Simulation summary

Calculations on conduction-band electrons in ordered Mg0.5Hg0.25Zn0.25S (space group I-42m) with r2SCAN + SOC yield a S (600 K, doping 1e+18 cm⁻³) of -398 uV/K, a S (600 K, doping 1e+19 cm⁻³) of -208 uV/K and a S (600 K, doping 1e+20 cm⁻³) of -70 uV/K.
Experimentally, C7H3ClN2O2 (P-1) has a = 7.226, b = 7.761, c = 7.797 Å (single crystal, 294 K, single-crystal X-ray diffraction, on the paper's own axes). Calculations on C7H3ClN2O2 (space group P-1) with r2SCAN+D3(BJ) yield a unit cell dimension a of 7.099 Å, a b-axis lattice constant of 7.477 Å, a lattice constant c of 7.686 Å, a density of 1.662 g/cc, a mean nearest-neighbour (NN) spacing of 1.223 Å and a shortest H–neighbor distance in the first coordination shell of 1.080 Å.
Calculations on amorphous Nb0.6Zr0.4O2.3 on 4H-SiC with dielectric-dependent PBE0 (remark: a learned potential made the glass) yield a theoretical band-gap energy of the gate insulator of 5.17 eV.
With r2SCAN+rVV10, we obtain for barium platinum arsenide (Ba3PtAs4) (space group Immm) a ΔEf of -1.09 eV/atom.
Calculations on a neutral Se vacancy (site 1 of 4) in GaAlTeSe (space group P3m1) (48-atom cell, from the pure elements) with r2SCAN+D3(BJ) yield a ΔEf of 3.59 eV.
Experimentally, NdScO3 (Pnma) has a = 5.777, b = 8.007, c = 5.581 Å (diffraction, on the paper's own axes). With r2SCAN+rVV10, we obtain for orthorhombic perovskite NdScO3 a unit cell dimension a of 5.785 Å, a b-axis lattice constant of 7.993 Å and a lattice constant c of 5.565 Å.
With DFT-r2SCAN, we obtain for zirconium manganese germanide (Zr2MnGe2) (space group P4/mbm) a (ρλ)_max (worst transport axis) of 26.7 ×10⁻¹⁶ Ω m² and a degree of spin polarization of the current of 0.0 %.
Calculations on V3Mn4Al intermetallic (space group Pmmm) with DFT-r2SCAN yield a C44 of 55.6 GPa, a C55 of 104 GPa and a C66 of 104 GPa.